DFT results

1. ordered Ga0.5Al0.5N (space group P3m1), -0.5% isotropic strain within the (0001) plane: HSE06@PBE calculated minimum direct band gap 3.751 eV
2. Sn2MgO3 (space group P2_1/m): PBE0@PBE calculated minimum direct band gap 3.407 eV
3. antiperovskite Sr3NSb (space group Pm-3m): LDA (remark: doubtful: the gap is so narrow that the bands may be crossed or inverted) calculated minimum direct band gap 0.139 eV [measured: band gap = 1.15 eV (powder, diffuse reflectance)]
4. ScAsO4 (space group I41/amd), on the lattice of YAsO4: PBE calculated minimum direct band gap 3.004 eV
5. beta-magnesium arsenide: GW (G0W0 from PBE) calculated minimum direct band gap 1.647 eV [measured: Mg3As2 (cubic, Ia-3): band gap = 2.6 eV]
6. 3C-silicon carbide (space group F-43m), -0.5% isotropic strain within the (001) plane: GW (G0W0 from PBE) calculated minimum direct band gap 5.611 eV [measured: unstrained SiC (cubic, F-43m): smallest direct gap = 6.0 eV (300 K)]
7. ordered Sn0.125Si0.375Ge0.5 (space group Pmm2), -4.5% (001) biaxial strain, out-of-plane dimension fixed: r²SCAN (remark: doubtful: the gap is so narrow that the bands may be crossed or inverted) calculated minimum direct band gap 0.442 eV
8. rock-salt rubidium bromide (space group Fm-3m), (001) slab, film 17.0 angstroms in thickness: HSE06 calculated minimum direct band gap 5.348 eV [measured: bulk RbBr (rocksalt, Fm-3m): band gap = 7.4 eV]
9. Ca2AsBr (space group R-3m), keeping the Ca2AsI lattice: HSE06@PBE calculated minimum direct band gap 2.136 eV
10. NaNCO (space group R3m), +2% isotropic strain within the (11-20) plane: r²SCAN calculated minimum direct band gap 5.084 eV
11. TlInS2 (space group I4/mcm): HSE06@PBE calculated minimum direct band gap 1.258 eV [measured: TlInS2 (monoclinic layered, C2/c): smallest direct gap = 2.28 eV (300 K, optical measurements)]
12. ordered Mg0.5Zn0.5O (space group P-4m2), +1% isotropic strain within the (100) plane: PBEsol calculated minimum direct band gap 1.839 eV [measured: Mg0.5Zn0.5O (alloy, P63mc): band gap = 4.5 eV (film)]
13. MgGeN2 (magnesium germanium nitride) (space group P3m1), +1.6% (0001) biaxial strain, out-of-plane dimension fixed: PBEsol (remark: doubtful: the gap is so narrow that the bands may be crossed or inverted) calculated minimum direct band gap 0.019 eV [measured: MgGeN2 (Pna21): band gap = 4.28 eV (film, optical transmittance)]
14. Al3InP2As2 (space group P-4m2): PBE calculated minimum direct band gap 1.333 eV
15. Ca3PCl3 (space group Pm-3m), -3% biaxial strain in the (001) plane: HSE06@PBE calculated minimum direct band gap 2.661 eV
16. NaCl-type cesium fluoride: PBEsol calculated minimum direct band gap 5.614 eV
17. Al3PAs2 (space group P3m1), -2% isotropic strain within the (10-10) plane: HSE06+D3(BJ) calculated minimum direct band gap 2.906 eV
18. cubic strontium chloride, +2% isotropic strain within the (001) plane: GW (G0W0 from LDA) calculated minimum direct band gap 7.822 eV [measured: unstrained SrCl2 (Fm-3m): band gap = 7.5 eV]
19. LiKSe (space group P4/nmm), +0.75% isotropic strain within the (110) plane: HSE06 calculated minimum direct band gap 3.629 eV
20. BeH2 (beryllium hydride) (space group P4_2/mnm): GW (G0W0 from PBE) calculated minimum direct band gap 6.001 eV
21. CsCl-type CsBr (space group Pm-3m), at 8 GPa: GW (G0W0 from PBE) calculated minimum direct band gap 6.075 eV [measured: CsBr (Pm-3m) at ambient pressure: band gap = 7.3 eV]
22. AlInO3 (space group Cm), +2% isotropic strain within the (010) plane: PBE0@PBE calculated minimum direct band gap 4.033 eV
23. Ga2AlP3 (space group P3m1), +2.4% uniaxial strain along [1-100]: GW (G0W0 from PBE) calculated minimum direct band gap 2.516 eV
24. rutile tin dioxide (space group P4_2/mnm), under uniaxial strain of +1% in the [001] direction: HSE06@PBE calculated minimum direct band gap 2.652 eV [measured: unstrained SnO2 (P42/mnm): band gap = 3.6 eV (300 K, optical)]
25. NaLaHf2O6 (space group Amm2): HSE06@PBE calculated minimum direct band gap 5.940 eV
26. Cd2CaAs2 (space group P-3m1), keeping the CaCd2Sb2 lattice: HSE06 calculated minimum direct band gap 0.404 eV
27. hexagonal lanthanum oxide (space group P-3m1): HSE06 calculated minimum direct band gap 5.497 eV [measured: La2O3 (C-form, Ia-3): optical gap = 5.6 eV (film, onset of strong absorption, UV absorption edge)]
28. GeC (germanium carbide) (space group R-3m), under uniaxial strain of +1.2% in the [0001] direction: HSE06@PBE calculated minimum direct band gap 2.732 eV
29. ZnWO4 (space group P2/c), (001) surface, 7.4 Å film: PBEsol calculated minimum direct band gap 2.059 eV
30. ZnV2O6 (zinc metavanadate) (space group C2), +1.5% [001] uniaxial strain, lateral dimensions fixed: PBE calculated minimum direct band gap 2.539 eV [measured: unstrained ZnV2O6 (C2/m): smallest direct gap = 2.6 eV (powder, diffuse reflectance)]
31. ZnGeN2 (zinc germanium nitride) (space group R-3m): PBE0@PBE calculated minimum direct band gap 2.797 eV [measured: ZnGeN2 (orthorhombic, Pna21): band gap = 3.3 eV (direct)]
32. MoMgN2 (space group P6_3/mmc): GW (G0W0 from PBE) calculated minimum direct band gap 2.184 eV